Computed values

At the r2SCAN+rVV10 level, tetragonal AgAuF6 (P42/mcm) shows a volumetric mass density of 6.67 g cm⁻³, a signed distance to the hull of all other phases (positive above) of 0 meV per atom and an atomization energy per atom of 2.75 eV per atom. According to r2SCAN+rVV10, monoclinic LiPF6 (P21/c) has a formation enthalpy of -2.97 eV per atom. As measured, LiPF6 (R-3) has a formation enthalpy of -2296 kJ/mol (298.15 K). According to r²SCAN, KLaF4 (P4/mmm) has a formation enthalpy of -4.01 eV per atom. According to GGA-PBEsol, orthorhombic CrFe3B2 (Fmm2) (remark: the magnetic order is undecided) has a net magnetic moment μ of 0.00 μB/atom. At the PET-OMAD-S (machine-learned potential) level, wulfenite (PbMoO4) (I41/a) shows a mean atomic volume of 14.7 A^3/atom. Experiment gives PbMoO4 (I41/a) a volume of 14.90 Å³/atom (diffraction). According to r²SCAN, tetragonal Mn6Ru2Pt (I4/mmm) has a formation enthalpy of -0.26 eV per atom. According to r2SCAN+U, rhombohedral YNi2ScO6 (R3) has a formation enthalpy of -2.41 eV per atom. According to PET-OMat-S (machine-learned potential), monoclinic Ga6AsSb5 (Cm) has a formation enthalpy of -0.16 eV per atom. At the GGA-PBE level, LaAu3Br6 (R-3) shows a formation enthalpy of -0.85 eV per atom. At the r2SCAN+rVV10 level, trigonal Li2SrO2 (P-3m1) shows a formation enthalpy of -2.35 eV per atom. At the GGA-PBEsol level, cubic YNiSb (F-43m) shows a mean atomic volume of 20.6 A^3/atom. Measurements on it find a volume of 20.96 Å³/atom (diffraction). At the an independent-particle absorption spectrum (r2SCAN+rVV10, shifted to HSE06's gap) level, SiC (R-3m) shows a birefringence at 589 nm of 0.059, a n at 589 nm of 3.07 and a computed optical absorption edge minus bandgap of 0.33 eV. As measured, SiC (hexagonal, P63mc) has a refractive index of 2.7 (visible light). As measured, SiC (moissanite, P63mc) has a size of the birefringence of 0.043 (synthetic). According to r2SCAN+rVV10, RbMnAs (P4/nmm) has a volumetric mass density of 4.58 g cm⁻³, a signed distance to the hull of all other phases (positive above) of -153 meV per atom and an atomization energy per atom of 3.11 eV per atom. At the r²SCAN level, CaTa2O6 (P2/c) shows a volumetric mass density of 7.06 g cm⁻³, a signed distance to the hull of all other phases (positive above) of 35 meV per atom and an atomization energy per atom of 7.15 eV per atom. At the r²SCAN level, CsLiMoO4 (F-43m) shows a net magnetic moment μ of 0.00 μB/atom. At the DFT code (r2SCAN) level, GaAs:Be (N_Be = 10^18.36 cm⁻³, T_growth = 500 °C, anion share = 0.57) shows a log₁₀ of the hole density in cm⁻³ of 18.36, an acceptor ionization energy EA of 0.0202 eV and a supersaturation in energy terms of -0.696 eV. At the a calculation of effective masses (r2SCAN on HSE06's structure, without spin-orbit coupling) level, cadmium thiogallate (CdGa2S4) shows a r2SCAN-calculated average mh* of 1.35 m₀, a conduction-band density of states effective mass of 0.24 m₀, a lightest principal electron mass of 0.23 m₀, a heaviest principal electron mass of 0.28 m₀, an energy of the next band above the CBM at the same k-point, relative to the CBM of 1.26 eV and a DOS effective mass md* for holes of 3.90 m₀. As measured, it has a hole mass of 0.59 m_e (single crystal, 10 K, analysis of measured exciton spectra) and an electron mass of 0.19 m_e (single crystal, in the basal plane, 10 K, analysis of measured exciton spectra). At the GGA-PBEsol level, TlSe-type KInS2 (I4/mcm) (on the lattice of TlInS2) shows a lowest zone-center optical phonon frequency (negative if imaginary) of 74.17 cm-1, an average high-frequency dielectric constant of 5.132, an orientationally averaged refractive index in the long-wavelength limit of 2.265 and a birefringence (ne − no) of 0.317. According to VASP (PBE), the Mg-P defect in Al2Ga34N36 has an Et − Ev of 0.6151 eV, a deep-level transient spectroscopy (DLTS) peak temperature of 306 K, an optical emission energy Eem of 2.60 eV and a Cn,rad of 1.23 10⁻¹³ cm³/s. According to r²SCAN, hexagonal WC ((10-10) biaxial strain, ε = +2.25%) has a computed E_gap of 0.00 eV. Experimentally, unstrained WC (P-6m2) has a band gap of 0 eV (a metal, no gap). At the GGA-PBEsol level, triclinic Tl4InTe3 (P1) shows a volumetric mass density of 9.00 g cm⁻³ and an electronic density of states at the Fermi level N(EF) of 0.12 per eV per atom. According to GGA-PBEsol, rhombohedral CdZnSSe (R3m) has a harmonic mean of the directional hole effective masses of 0.236 m₀, a modulus of rigidity (Hill average) of 21.88 GPa, a VRH-averaged elastic modulus E of 58.86 GPa, an elastic stiffness coefficient c11 of 97.21 GPa and an elastic stiffness coefficient c12 of 47.34 GPa. According to rSCAN, tetragonal Ga2InAs2Sb (I-4m2) (remark: doubtful: it includes the strain energy of another functional's geometry) has a formation enthalpy of -0.33 eV per atom. At the GGA-PBE level, the (010) facet of monoclinic Pt2GeSi (P21/m) (7.3 Å thick film) shows a work function of 4.73 eV.